Simulation summary

Q: What does r²SCAN+rVV10 give for CoB(210) on monoclinic Al2O3(100)?
A: The closest atomic contact across the interface is 2.16 angstrom and the interface dipole potential is 1.12 eV.

Q: What does r²SCAN give for LaHfO2N (I212121)?
A: The Hf NQCC (absolute value) is 1039 MHz, the frequency of the uppermost Hf NQR line is 209 MHz, the Vzz at the N nucleus is -2.87 ×10²¹ V/m², the η of the EFG at N is 0.04, the N NQCC (absolute value) is 1.42 MHz and the frequency of the uppermost N NQR line is 1.08 MHz.

Q: What does r²SCAN give for SrCuP(11-20) (P-6m2, No. 187) (14.1 Å film) (remark: doubtful: the gap is so narrow that the bands may be crossed or inverted)?
A: The theoretical lowest direct band-gap energy E_dir is 0.016 eV.

Task: estimate the r²SCAN+rVV10 with HSE06 band edges result for ZrTe3(001) on a CuFeO2(01-12) substrate (remark: this method failed a lab check: a barrier's change between two metals on one substrate).
Answer: n-type Schottky barrier height 0.97 eV and p-type Schottky barrier height 0.75 eV

Task: estimate the r²SCAN+rVV10 result for BaAcAlTe4 (P21/m, No. 11).
Answer: first-neighbor distance r(Al–Te) 2.59 angstrom, first-neighbor distance r(Ac–Te) 3.34 angstrom and first-neighbor distance r(Ba–Te) 3.45 angstrom

Task: estimate the r²SCAN + spin-orbit coupling result for La4TiO4Se4 (C2/m, No. 12) (remark: The undoped crystal's own electrons and holes change the coefficient by 10 μV/K or more up to 10¹⁸ per cm³ at 600 K and up to 10¹⁹ at 900 K, and the second set's often at heavier doping and lower temperature too. Those values, of which some even have their sign reversed, hang on the gap, and on giving electrons and holes the same relaxation time. r2SCAN usually makes a gap too narrow. HSE06 gives these bands a gap of 1.42 eV).
Answer: intrinsic conductivity per unit relaxation time (σ/τ) along the best-conducting principal axis at T = 600 K 0.017 ×10¹⁸ per Ω m s, intrinsic conductivity per unit relaxation time (σ/τ) along the best-conducting principal axis at T = 900 K 0.33 ×10¹⁸ per Ω m s, undoped σ/τ along the second-best conducting axis at 600 K 0.0063 ×10¹⁸ per Ω m s, undoped σ/τ along the second-best conducting axis at 900 K 0.092 ×10¹⁸ per Ω m s, σ/τ (no doping, third principal direction, T = 600 K) 0.00061 ×10¹⁸ per Ω m s and σ/τ (no doping, third principal direction, T = 900 K) 0.0094 ×10¹⁸ per Ω m s

Task: estimate the r²SCAN+rVV10 result for C8H9NO (P-1, No. 2).
Answer: average electron effective mass 1.80 mₑ

Task: estimate the r²SCAN result for BaSrMgSi2O7 (P21, No. 4).
Answer: refractive index for light polarized along the b axis 1.657, refractive index for light polarized at θ = 2° from z and φ = 0° from x 1.659 and refractive index for light polarized at θ = 88° from z and φ = 180° from x 1.679

Task: estimate the r²SCAN + spin-orbit coupling result for Sr2ZnHfS5 (Cmc21, No. 36).
Answer: undoped Seebeck coefficient at 900 K -435 uV/K

Q: What does r²SCAN+U give for Zn2Ni11O13(011) (Immm, No. 71) (terminated by half a plane of Zn, with O, Ni, O, Ni, O, Ni, O and Zn beneath, from the bulk band edges)?
A: The CBM depth below vacuum is 2.17 eV.

Task: estimate the r²SCAN result for Hf15SiO32 (P1, No. 1).
Answer: static dielectric constant κ 17.5

Task: estimate the r²SCAN result for the As 3d core level of Rh2As (Fm-3m) (reference: arsenic, in space group 166).
Answer: EB referred to the Fermi level 41.29 eV, core-level shift -0.41 eV, initial-state contribution to the core-level shift -0.30 eV and BE shift due to core-hole screening -0.11 eV

Task: estimate the HSEsol result for Sr4BiSbBr2 (P21/m, No. 11).
Answer: theoretical lowest direct band-gap energy E_dir 1.227 eV

Task: estimate the PBEsol+SOC result for CoBi2O6 (P-31m).
Answer: average DOS within approximately ±0.2 eV of the Fermi level 0.373 states/eV per atom, largest atomic spin magnetic moment 2.610 μ_B and largest magnitude of the atomic orbital moment μL 0.160 μ_B

Task: estimate the r²SCAN with HSE06 band edges result for O on S's site in AuAsOS (P21) (site 2a at 0.22 0.2 0.81, in the growth that favours it most).
Answer: formation energy with the Fermi level at midgap 1.11 eV

Task: estimate the PBE0 result for FeGa3 (iron trigallide) (P42/mnm, No. 136).
Answer: θD 450 K
When it is measured, the Debye temperature is 382 K (single crystal, calorimetric, T^3 term of heat capacity below 3 K).

Q: What does r²SCAN+rVV10 shifted to the HSE06 gap give for Fr4PoSe (P4/mmm, No. 123)?
A: The ordinary-ray index of refraction at a wavelength of 589 nm is 2.22 and the n (E ∥ c, λ = 589 nm) is 2.24.

Task: estimate the r²SCAN result for Y3Zn2In2 (C2/m).
Answer: nearest-neighbour spacing d(Zn–Zn) 2.57 angstrom, first-neighbor distance r(Zn–In) 2.75 angstrom and first-neighbor distance r(Y–Zn) 2.95 angstrom

Task: estimate the r²SCAN + spin-orbit coupling result for Hg4CdTeSe4 (I-4m2, No. 119) (remark: The undoped crystal's own electrons and holes change the coefficient by 10 μV/K or more up to 10¹⁹ per cm³ at 300 K, up to 10²⁰ at 600 K and up to 10²⁰ at 900 K, and the second set's often at heavier doping and lower temperature too. Those values, of which some even have their sign reversed, hang on the gap, and on giving electrons and holes the same relaxation time. r2SCAN can close a real gap).
Answer: intrinsic Seebeck coefficient along the a axis at room temperature -65 uV/K, intrinsic Seebeck coefficient along the a axis at 600 K -49 uV/K, intrinsic Seebeck coefficient along the a axis at 900 K -40 uV/K, undoped c-axis Seebeck coefficient at room temperature -83 uV/K, undoped c-axis Seebeck coefficient at 600 K -118 uV/K and undoped c-axis Seebeck coefficient at 900 K -124 uV/K

Q: What does r²SCAN + spin-orbit coupling give for holes in SrTiGe2O7 (C2, No. 5)?
A: The Seebeck coefficient (1e+18 cm⁻³ doping, 600 K) is 779 uV/K, the Seebeck coefficient (1e+19 cm⁻³ doping, 600 K) is 581 uV/K, the Seebeck coefficient (1e+20 cm⁻³ doping, 600 K) is 384 uV/K and the Seebeck coefficient (1e+21 cm⁻³ doping, 600 K) is 197 uV/K.

Task: estimate the r²SCAN result for Ti2TaTl (P4/mmm, No. 123).
Answer: shear modulus G 56 GPa and Young's modulus of elasticity 144 GPa

Task: estimate the LDA result for Cu2CdGeS4 (copper cadmium germanium sulfide) (I-42m, No. 121).
Answer: volume 18.9 Å³ per atom
Experiment gives Cu2CdGeS4 (Pmn21) a volume of 19.85 Å³/atom (diffraction).

Task: estimate the r²SCAN result for Ti2MnIr2AgAl2 (P-4m2, No. 115) (remark: metallic, and in good metals electrons carry most of the heat).
Answer: B/G 2.01, longitudinal sound velocity vL 5.78 km/s, transverse speed of sound 3.16 km/s, mean sound velocity vm 3.53 km/s, θD 434 K and κph,min 1.1 W m-1 K-1

Task: estimate the AFQMC result for CaO2 (Cmcm).
Answer: energy of cohesion 4.525 eV per atom